formula, space group, system, theory, remark, result, experimental value
monoclinic CaZnP, #12, -, DFT (r2SCAN), -, centroid of the Ca-projected phonon DOS 178 cm^-1; centroid of the Zn-projected phonon DOS 139 cm^-1; centroid of the P-projected phonon DOS 239 cm^-1, -
triclinic GaSe2, #1, "V_Ga, 1a (0, 0, 0)", hybrid DFT (HSE06), -, charge-state transition level (3−/2−) referenced to the VBM 1.12 eV; charge-state transition level (3−/2−) under the CBM 0.48 eV, -
Cu2GeSeS2, Imm2, -, DFT (r2SCAN), -, avg. Bader vol. (Cu) 14.0 Å³; avg. Bader vol. (Ge) 14.9 Å³; avg. Bader vol. (Se) 26.9 Å³; avg. Bader vol. (S) 23.1 Å³, -
rock salt SnTe, #225, "-2.25% uniaxial deformation along [001], cell otherwise fixed", PET-MAD-S 1.6 (machine-learned potential), -, lowest optical-branch frequency at the BZ center (negative for an imaginary mode) 19.99 cm^-1, -
tetragonal Ca3BN3, #123, "S_N, multiplicity 1, Wyckoff letter c, fractional position 0.5, 0.5, 0", r2SCAN with HSE06 band edges, -, charge-state transition level (0/+) referenced to the VBM 1.30 eV; charge-state transition level (0/+) under the CBM 0.02 eV, -
monoclinic InGaCrF6, #5, -, r2SCAN+U, -, net magnetization 0.44 μ_B/atom, -
orthorhombic Rb5GeP3, #62, -, r2SCAN+rVV10, -, E_form -0.48 eV per atom, -
tetragonal Fe5B3, #140, -, DFT (r2SCAN), -, imaginary part of the interband dielectric function at 3 eV 13; imaginary part of the interband dielectric function at 5 eV 8.3, -
rhombohedral As2SeS2, #166, -, r2SCAN+rVV10, -, electric field gradient Vzz at As -0.043 ×10²¹ V/m²; arsenic electric field gradient (EFG) asymmetry parameter 0.00; magnitude of e²qQ/h at the As site 0.322 MHz; max. NQR freq. (As) 0.161 MHz; electric field gradient Vzz at Se 13.2 ×10²¹ V/m²; selenium electric field gradient (EFG) asymmetry parameter 0.00, -
anti-Ruddlesden-Popper Ca4P2O, -, conduction-band electrons, r2SCAN with spin–orbit coupling, -, largest ratio of power factor to scattering time at room temperature 2.9 ×10¹⁰ W/(m K² s); largest ratio of power factor to scattering time at 600 K 7.9 ×10¹⁰ W/(m K² s); largest ratio of power factor to scattering time at 900 K 14 ×10¹⁰ W/(m K² s), -
rhombohedral GeSe, #160, -, DFT (r2SCAN), -, longitudinal piezoelectric e constant maximised over direction 1.85 C/m²; largest longitudinal piezoelectric charge coefficient 122 pC/N; highest shear-mode piezoelectric charge coefficient 143 pC/N; magnitude of the piezoelectric charge constant under hydrostatic pressure 72.5 pC/N; largest longitudinal piezoelectric voltage constant 290 mV m/N; highest electromechanical coupling constant K² (thickness mode) 38.9 %, -
Sr3B2S6, C2/c, interstitial Sr, r2SCAN with HSE06 band edges, further charges may be stable, "spectral width of the emission at room temperature (h⁺ capture, initial q = +1) 0.45 eV", -
Im-3m Na(110) on P63/mcm Ti5Si3(10-10), -, -, r2SCAN+rVV10, -, interfacial work of separation 1.17 J/m^2; smallest cross-interface atomic separation 2.95 angstrom; work function of Na minus that of Ti5Si3 -1.75 eV, -
bcc Au, -, -, DFT (r2SCAN), -, E_form 0.02 eV per atom, -
PdSe2Cl6, C2/c, -, r2SCAN+rVV10, -, volume 26.2 A^3/atom, volume 26.91 Å³/atom (diffraction)
orthorhombic TbMoFe11, #44, -, DFT (r2SCAN), -, volume 13.4 A^3/atom, -